DFT results

When Hg₂SiTe₄ (No. 121) is calculated with DFT-HSE06, the theoretical minimum vertical band gap is 1.414 eV and the mh* (harmonic average over directions) is 0.230 m_e.

When ordered Cd₀.₈Zn₀.₂S₀.₂Te₀.₈ (No. 160) is calculated with DFT-PBEsol, the theoretical minimum vertical band gap is 0.299 eV.

In the lab, TeBiCl (P63mc) shows a band gap of 0.77 eV (an absorption edge that doping may raise slightly, at 5 K, by infrared transmission, on thin flakes). When TeBiCl (No. 156) is calculated with DFT (LDA), the theoretical minimum vertical band gap is 1.275 eV.

We ran evGW0@r2SCAN on ordered SnPbS₀.₅Se₁.₅ (No. 156) and found that its theoretical minimum vertical band gap is 1.281 eV.

We ran DFT-HSE06 on ScYGe₂O₇ (No. 5) and found that its theoretical minimum vertical band gap is 6.020 eV.

We ran DFT-HSE06 on MgCa₂PAs (No. 36) (+2.4% (010) biaxial strain, out-of-plane dimension fixed) and found that its theoretical minimum vertical band gap is 2.256 eV.

Experimentally, unstrained GaN (wurtzite, P63mc) has a band gap of 3.4 eV (at Γ). When gallium nitride (under uniaxial strain of -2.4% in the [1-100] direction) is calculated with N12-SX, the theoretical minimum vertical band gap is 3.399 eV.

In the lab, InSe (rhombohedral, R3m) shows a smallest direct gap of 1.35 eV. We ran HSE06+D3(BJ) on InSe (P63mc) and found that its theoretical minimum vertical band gap is 1.173 eV.

We ran DD-r2SCANH on C₁₀H₄F₃NO₂S (No. 14) (at p = 6 GPa) and found that its theoretical minimum vertical band gap is 4.779 eV.

When the (100) surface plane of ordered Ga₀.₅Al₀.₅As₀.₅Sb₀.₅ (No. 25) (14.6 Å thick) is calculated with DFT-HSE06, the theoretical minimum vertical band gap is 1.238 eV.

Experimentally, unstrained CdGeAs2 (I-42d) has a band gap of 0.57 eV. When chalcopyrite cadmium germanium arsenide (-3.6% (100) biaxial strain, out-of-plane dimension fixed) is calculated with vdW-DF-C09 (remark: doubtful: the gap is so narrow that the bands may be crossed or inverted), the theoretical minimum vertical band gap is 0.021 eV.

Experimentally, unstrained Cu2O (cuprite, Pn-3m) has a band gap of 2.17 eV. When cuprous oxide (No. 224) (under uniaxial strain of +1.5% in the [110] direction) is calculated with DFT-HSE06, the theoretical minimum vertical band gap is 2.062 eV.

In experiments on HGaO2 (α, Pnma), the optical gap is 5.27 eV (direct allowed transition, sol-gel dip-coated film on quartz, UV-VIS absorption). We ran DFT-PBEsol on the (010) surface plane of alpha-HGaO₂ (4.5 Å thick) and found that its theoretical minimum vertical band gap is 2.821 eV.

When unstrained CdO (Fm-3m) is measured, the smallest direct gap is 2.2 eV. When cadmium oxide (No. 225) (+1.6% biaxial strain parallel to (001)) is calculated with HSE12s (remark: doubtful), the theoretical minimum vertical band gap is 2.366 eV.

When C₄H₁₁NO₂ (No. 14) (at p = 4.5 GPa) is calculated with r2SCAN+D4, the theoretical minimum vertical band gap is 6.046 eV.

We ran GW (G0W0 from PBEsol) on InSc₂YN₄ (No. 139) (under uniaxial strain of +2% in the [110] direction) and found that its theoretical minimum vertical band gap is 1.619 eV.

We ran DFT-HSE06 on the (010) surface plane of Tl₃SeF (No. 11) (4.2 Å thick) and found that its theoretical minimum vertical band gap is 2.619 eV.

We ran LAK on PdBaO₃ (No. 186) and found that its theoretical minimum vertical band gap is 2.305 eV.

When ordered Mg₀.₅Cd₀.₅S (No. 166) is calculated with DFT-HSE06, the theoretical minimum vertical band gap is 2.556 eV.

Experiment gives unstrained CaB6 (cubic hexaboride, Pm-3m) a band gap of 1.15 eV (single crystal, ARPES combined with RIXS and x-ray absorption). We ran DFT-HSE06 on CaB6 (Pm-3m) (on the lattice of BaB6) (remark: doubtful) and found that its theoretical minimum vertical band gap is 0.704 eV.

We ran GW (G0W0 from r2SCAN) on iodine pentafluoride (No. 36) (at p = 1 GPa) and found that its theoretical minimum vertical band gap is 8.706 eV.

When Zn₂MgSSe₂ (No. 71) is calculated with DD-RSH-CAM+SOC, the theoretical minimum vertical band gap is 1.159 eV.

We ran DFT-HSE06 on C₄H₁₀Cl₂N₁₀Zn (No. 15) (at p = 4 GPa) and found that its theoretical minimum vertical band gap is 5.748 eV.

We ran RS-DDH on CaKRbH₄ (No. 107) and found that its theoretical minimum vertical band gap is 6.017 eV.

We ran DFT-r2SCAN on Al₃Ga₂BAs₆ (No. 8) (-1.2% biaxial strain parallel to (010)) and found that its theoretical minimum vertical band gap is 0.834 eV.

We ran SCAN0 on magnesium aluminate spinel (-2.4% (111) biaxial strain, out-of-plane dimension fixed) and found that its theoretical minimum vertical band gap is 8.860 eV.

When silver(III) oxide (No. 43) is calculated with r2SCAN0, the theoretical minimum vertical band gap is 3.124 eV.

When ordered In₀.₆Ga₀.₄As₀.₄Sb₀.₆ (No. 119) is calculated with DFT-HSE06, the theoretical minimum vertical band gap is 0.211 eV.

When PdRuHf₂P₂ (No. 115) is calculated with B1WC, the theoretical minimum vertical band gap is 1.712 eV.

When Tl₃SCl (No. 12) is calculated with DFT-PBEsol (remark: doubtful: the gap is so narrow that the bands may be crossed or inverted), the theoretical minimum vertical band gap is 0.932 eV.

Experiment gives GaAs0.75Sb0.25 (alloy, F-43m) a band gap of 1.08 eV (film, 300 K, photoemission). We ran DFT-r2SCAN on ordered GaAs₀.₇₅Sb₀.₂₅ (No. 215) and found that its theoretical minimum vertical band gap is 0.412 eV.

In experiments on unstrained Zr0.5Ti0.5O2 (alloy, Pbcn), the band gap is 3.65 eV (diffuse reflectance at room temperature). We ran DFT-r2SCAN on ordered Zr₀.₅Ti₀.₅O₂ (No. 47) (under uniaxial strain of -2.4% in the [010] direction) and found that its theoretical minimum vertical band gap is 2.294 eV.